## Ge1 S3 Se1 [No. 20]
r2SCAN+rVV10 results
cell volume per atom: 25.7 Å³/atom

## Hg1 S1 Te1 Zn1 [No. 25]
GGA-PBEsol results
cell volume per atom: 26.2 Å³/atom

## Fr5CuO2Po [P4/mmm], +1.5% uniaxial strain along [110]
r2SCAN+rVV10 results
cell volume per atom: 39.7 Å³/atom

## cuprostibite (dicopper antimonide)
GGA-PBE results
cell volume per atom: 16.7 Å³/atom
observed: volume 16.28 Å³/atom (diffraction)

## Ag1 Sn5 Sr2 [No. 107]
r²SCAN results
cell volume per atom: 29.8 Å³/atom

## calcium oxide, +1.6% uniaxial strain parallel to [110]
rev-vdW-DF2 results
cell volume per atom: 14.1 Å³/atom
observed: unstrained CaO (Fm-3m): volume 13.94 Å³/atom (298 K, diffraction)

## Ag2 Ge1 S3 [No. 36]
rev-vdW-DF2 results
cell volume per atom: 22.4 Å³/atom
observed: volume 22.06 Å³/atom (diffraction)

## Au1 Mg1 Pt1 [No. 63]
r²SCAN results
cell volume per atom: 16.4 Å³/atom

## NaNi4O8 [C2/m]
r²SCAN results
cell volume per atom: 9.5 Å³/atom

## LiRhAl2 [Fm-3m]
r2SCAN+rVV10 results
cell volume per atom: 13.4 Å³/atom
observed: volume 13.35 Å³/atom (diffraction)

## Hf1 O4 Sn1 [No. 119], ε$_{biax}$ = +0.8% in the (110) plane
vdW-DF3-opt2 results
cell volume per atom: 14.2 Å³/atom

## Cs1 Mo2 O8 Pr1 [No. 49]
r²SCAN results
cell volume per atom: 17.2 Å³/atom
observed: volume 16.91 Å³/atom (diffraction)

## Fe1 Pt1 Rh2 [No. 119]
r²SCAN results
cell volume per atom: 13.9 Å³/atom

## Nb1 Ni14 W1 [No. 123]
r²SCAN results
cell volume per atom: 11.2 Å³/atom

## Ca1 Ga1 Ni1 Sr1 [No. 160]
r2SCAN+rVV10 results
cell volume per atom: 29.0 Å³/atom

## Al3 La1 Te6 [No. 13]
r2SCAN+rVV10 results
cell volume per atom: 33.0 Å³/atom